Computed values

At the GGA-PBEsol level, RbCl₂ (I4/mmm, #139) shows a V/N of 34.1 A^3/atom.
At the r²SCAN level, Be₂GeSiP₄ (Pc, #7) shows a V/N of 17.1 A^3/atom.
According to r²SCAN, Sr2ZnF6 (P21/c) has a V/N of 14.8 A^3/atom.
According to vdW-DF3-opt2, Li₂Sr₂N (R3̄m, #166) has a V/N of 26.8 A^3/atom.
At the r²SCAN level, Ca5ZnIn4 (P4/mmm) shows a V/N of 27.5 A^3/atom.
Experiment gives Li2O (Fm-3m) a volume of 8.23 Å³/atom (diffraction). According to PET-OMat-S (machine-learned potential), Li2O (P42/mnm) has a V/N of 9.6 A^3/atom.
At the HSE level, SrMnIrAs₂ (F222, #22) (remark: doubtful: it relaxed to a cell whose proportions differ from the given one's by over 8%) shows a V/N of 20.4 A^3/atom.
At the r²SCAN level, Hg₃ZnSeTe₃ (Pmm2, #25) (biaxial ε_∥ = +1.6%, (001) plane) shows a V/N of 32.5 A^3/atom.